r2SCAN run on Y2Zn3In in Fmmm finished: volume = 21.4 Å³ per atom
r²SCAN+rVV10 run on SrGe2S5 in Fd-3m finished: volume = 24.6 Å³ per atom
r2SCAN run on SrCu0.5Ag0.5SF in P4/nmm, random solid solution (remark: The cell didn't keep the structure that is given, since its atoms moved up to 1.3 Å from their sites and the atoms of one kind of site moved 0.43 Å together, so its values are those of a distorted form) finished: volume = 18.5 Å³ per atom
GFN1-xTB (tight binding) run on Pb4HgSe5 in R-3m finished: volume = 25.4 Å³ per atom
PBEsol run on In2SbAs in P4/mmm, superlattice, 3/3 stacking finished: volume = 25.2 Å³ per atom
r2SCAN run on AuPt2Zr in I-4m2 finished: volume = 16.9 Å³ per atom
HSE06 run on InZnAgSe3 in C2221 finished: volume = 26.4 Å³ per atom
PBEsol run on PdPtGe4 in P4/mmm finished: volume = 18.0 Å³ per atom
r2SCAN run on L10 PtCo, under biaxial strain of -0.75% in the (001) plane finished: volume = 13.2 Å³ per atom [experimental value: unstrained PtCo (P4/mmm): volume 13.34 Å³/atom (diffraction)]
r2SCAN run on InCu2Sc3 in P4/mmm finished: volume = 18.8 Å³ per atom
r2SCAN run on Ga4CuNi2Y in R-3m finished: volume = 15.3 Å³ per atom
r2SCAN run on Hf2FeLaN4 in Cmcm finished: volume = 12.7 Å³ per atom